Measured properties

composition & method & unit cell volume \\
\hline
FeB (Cmcm, Z = 4, powder, X-ray diffraction) & experiment & 65.91 Å³, or 8.24 Å³ per atom \\
C5H8AgBrN2 (C2/m, Z = 4, 293 K, diffraction) & experiment & 782 Å³, or 11.50 Å³ per atom \\